Calculations on a nanosheet of hafnium zirconium selenide Hf3ZrSe8 in C2/m, No. 12 (2-layer slab) with rev-vdW-DF2 yield a cleavage energy Ecl of 0.34 J m-2. Calculations on the strontium gallium tin hydride SrGaSnH in P3m1, No. 156 (+1.5% [0001] uniaxial strain) with DFT-PBEsol yield a volume per atom of 21.5 Å3/atom. Experiment gives unstrained SrGaSnH (P3m1) a volume of 22.59 Å³/atom (diffraction). With DFT (r2SCAN), we obtain for the silver iodide AgI3 in P-6m2, No. 187 a volume per atom of 48.5 Å3/atom. Calculations on AuAl9 in Cmcm with r2SCAN, quasi-harmonic to first order yield an average linear CTE at room temperature (r2SCAN) of 15.5 10⁻⁶/K, a mean αL (r²SCAN, 300–1000 K) of 16.7 10⁻⁶/K, a Grüneisen γ (300 K, r²SCAN) of 1.92 and a r2SCAN thermal pressure coefficient at room temperature of 4.34 MPa/K. With DFT-PBEsol, we obtain for AlB2-type tantalum diboride (biaxially strained by -3% in the (11-20) plane, cell otherwise fixed) a min. optical phonon freq. at Γ (imag. as negative) of 436.2 cm⁻¹, an electron-phonon interaction constant lambda of 0.703 and an electron mean free path at room temperature of 9.136 nm. Calculations on Zn2B2O5 in P-1, No. 2 with DFT (r2SCAN) yield a magnetic moment of 0.00 μB/atom. With PET-MAD-S 1.6 (machine-learned potential), we obtain for magnesium germanium nitride in P3m1, No. 156 a min. optical phonon freq. at Γ (imag. as negative) of 172.1 cm⁻¹. Calculations on Sr6Si2NH in I4/m, No. 87 (gap: HSE06, wavelength: 589, thickness: 500) with DFT (r2SCAN) yield a computed Kane energy at the minimum direct band gap of 2.95 eV. Calculations on Si: the Si(001) surface with 1 B, 2 Cl and 2 H added, structure a23942 with PBEsol yield an energy relative to the initial configuration of -0.07 eV. Calculations on a nanosheet of PtSTe in P63mc, No. 186 (3-layer slab) with PBE+D3(BJ) yield a cleavage energy Ecl of 1.01 J m-2. Calculations on the lithium vanadium tungsten oxide LiVWO6 in R3, No. 146 with r2SCAN+rVV10 yield a volume per atom of 10.7 Å3/atom. With DFT (r2SCAN), we obtain for the thulium yttrium sulfide Tm4Y2S9 in P-1, No. 2 a mass per unit volume of 5.11 g/cm^3. Calculations on L12 SnPt3 in Pm-3m, No. 221 (at a pressure of 8 GPa) with DFT-PBE yield a D(E) averaged from about 0.2 eV below to about 0.2 eV above EF of 0.294 states/eV per atom and a mean Fermi speed of 3.089 10⁵ m/s. With DFT (r2SCAN), we obtain for Mg2Lu Laves phase a mass per unit volume of 5.00 g/cm^3, a decomposition energy ΔEd (compound minus competing phases) of -14 meV/atom, an E_coh of 2.63 eV per atom and a DOS at the Fermi level of 0.81 per eV per atom. With DFT (r2SCAN), we obtain for NbMoC2 in P63/mmc a formation energy of -0.29 eV per atom. Calculations on the lead thorium oxide PbThO3 in P21/m, No. 11 with DFT (r2SCAN) yield a mass per unit volume of 9.13 g/cm^3, a decomposition energy ΔEd (compound minus competing phases) of 74 meV/atom and an E_coh of 6.40 eV per atom.